DFT results

Q: What does HSE06 + spin-orbit coupling give for n-type conduction in CdPb2O2Cl2 (space group C2/m)?
A: The highest power factor over relaxation time (300 K) is 6.3 ×10¹⁰ W/(m K² s), the highest power factor over relaxation time (600 K) is 16 ×10¹⁰ W/(m K² s) and the highest power factor over relaxation time (900 K) is 25 ×10¹⁰ W/(m K² s).

Task: estimate the DFT (r2SCAN) result for TaAgS3 (space group Cmcm).
Answer: mean phonon frequency 215 cm-1, Debye temperature of the mean phonon frequency 413 K, widest phonon gap 0 cm-1, zero point energy 40.0 meV/atom and isochoric specific heat at 298 K 0.291 J/(g K)

Task: estimate the Stillinger-Weber (force field) result for Zn2Hg3Se5 (space group R3m).
Answer: lowest optical phonon at the zone centre (negative if imaginary) 27.43 cm⁻¹

Q: What does r²SCAN+rVV10 give for K5BrCl4 (space group C2/m)?
A: The shear modulus is 10.6 GPa, the Young's modulus is 27.0 GPa, the Poisson ratio is 0.28, the density is 2.22 g/cm³, the hydrostatic bulk modulus is 20.2 GPa and the universal anisotropy index is 2.4.

Task: estimate the DFT (PBEsol) result for the (001) Al6Fe3MoSi2 surface (space group P4/nmm).
Answer: surface energy 1.7 J/m²

Q: What does r²SCAN+D3(BJ) give for a sheet of Hf2PSe2 (space group R-3m) (2 layers)?
A: The cleavage energy is 0.4 J/m².

Task: estimate the DFT (r2SCAN) result for crystalline Zr3TiC4 on amorphous ZrO2 (remark: a learned potential made the glass).
Answer: work function of the parted electrode 3.886 eV and unrelaxed work of separation 2.080 J/m²

Q: What does DFT (r2SCAN) give for Sn2Ba (space group P-3m1)?
A: The volume is 36 Å³ per atom.
Experiment gives it a volume of 34.65 Å³/atom (293 K, diffraction).

Q: What does hybrid DFT (HSE06) give for Dy4O7BCl (space group P2_1/c) (remark: 4f levels left out)?
A: The computed least direct gap is 6.44 eV.

Task: estimate the rev-vdW-DF2 result for La2GaAl2Ge (space group P-6m2) (remark: without LO-TO splitting).
Answer: highest zone-center phonon 336 cm⁻¹

Q: What does DFT (r2SCAN) give for InNb8 (space group I4/mmm)?
A: The nearest neighbours (Nb–Nb) is 2.79 Å and the nearest neighbours (Nb–In) is 2.93 Å.

Q: What does r²SCAN with HSE06 band edges give for Ni5Ga3 on Si(110) (remark: this method failed its lab check)?
A: The electron barrier is 0.55 eV and the hole barrier is 0.57 eV.